{"formula": "tetragonal Sr2CaN2", "sg": "I4/mmm, #139", "xc": "r²SCAN", "calculated band gap [eV]": 0.00}
{"formula": "tetragonal SrZnSb2", "sg": "I4/mmm, #139", "xc": "r2SCAN+rVV10", "calculated band gap [eV]": 0.00}
{"formula": "alpha-spodumene (LiAlSi2O6)", "xc": "HSE06@PBE", "calculated band gap [eV]": 7.23}
{"formula": "alpha-GeTe", "sg": "R3m", "xc": "HSE", "calculated band gap [eV]": 0.64, "observed": "optical gap 0.5 eV"}
{"formula": "zinc-blende InAs", "sg": "F-43m", "case": "at 1.5 GPa", "xc": "HSE", "calculated band gap [eV]": 0.37, "observed": "InAs (cubic, F-43m) at ambient pressure: band gap 0.36 eV (300 K)"}
{"formula": "tetragonal LuNi2Be2", "sg": "I4/mmm, #139", "case": "spin polarisation off", "xc": "r²SCAN", "calculated band gap [eV]": 0.00}
{"formula": "monoclinic KCo4O8", "sg": "P21/m, #11", "xc": "HSE", "calculated band gap [eV]": 1.51}
{"formula": "monoclinic Be2ZnCdO4", "sg": "Pm, #6", "case": "-0.5% uniaxial deformation along [100]", "xc": "GGA-PBEsol", "calculated band gap [eV]": 1.45}
{"formula": "orthorhombic KNiPt4Si3", "sg": "Cmcm, #63", "xc": "r²SCAN", "calculated band gap [eV]": 0.00}
{"formula": "rhombohedral Pb3Rh2Te3", "sg": "R-3, #148", "xc": "HSE", "calculated band gap [eV]": 0.00}
{"formula": "Lu4B2O9", "sg": "P21/c", "xc": "HSE", "calculated band gap [eV]": 6.35}
{"formula": "RbI2Br", "sg": "Pnma", "xc": "HSE", "calculated band gap [eV]": 2.73}
{"formula": "rhombohedral Al4C3", "sg": "R-3m", "case": "+2% uniaxial strain along [0001], other dimensions held", "xc": "mBJ", "calculated band gap [eV]": 1.98, "observed": "unstrained Al4C3 (R-3m): band gap 2.3 eV (single crystal, optical absorption)"}
{"formula": "tetragonal WRuN", "sg": "P4/nmm, #129", "xc": "revTPSS", "calculated band gap [eV]": 0.00}
{"formula": "trigonal Ba3Ti3O6(BO3)2", "sg": "P31m, #157", "case": "spin polarisation off", "xc": "r²SCAN", "calculated band gap [eV]": 3.03}
{"formula": "wurtzite AlN", "sg": "P63mc", "case": "+2.4% biaxial strain in the (0001) plane, other dimensions held", "xc": "HSE", "calculated band gap [eV]": 4.92, "observed": "unstrained AlN (wurtzite, P63mc): band gap 6.2 eV (298 K)"}
{"formula": "rhombohedral BeCm2TiO6", "sg": "R3, #146", "xc": "HSE", "calculated band gap [eV]": 5.03}
{"formula": "Na4LiTlSe4", "sg": "I222", "xc": "HSE", "calculated band gap [eV]": 1.91}
{"formula": "cubic TiCuAuZn", "sg": "F-43m, #216", "xc": "r²SCAN", "calculated band gap [eV]": 0.00}
{"formula": "tetragonal CsClF2", "sg": "P4/mmm, #123", "xc": "HSE", "calculated band gap [eV]": 4.90}
{"formula": "tetragonal Cu3SbSe4", "sg": "I-42m, #121", "xc": "HSE06 with spin-orbit coupling", "calculated band gap [eV]": 0.00, "observed": "band gap 0.3 eV (direct, approximate)"}
{"formula": "cooperite (PtS)", "xc": "HSE06@PBE", "calculated band gap [eV]": 1.54, "observed": "band gap 0.64 eV (tetragonal, B17, polycrystal, thermal gap, p-type)"}
{"formula": "rhombohedral Li6AgBiO6", "sg": "R-3m, #166", "xc": "DD-r2SCANH with spin-orbit coupling", "calculated band gap [eV]": 2.88}
{"formula": "P", "case": "two-dimensional crystal, +1.6% equibiaxial in-plane strain", "xc": "vdW-DF-C09", "calculated band gap [eV]": 0.89}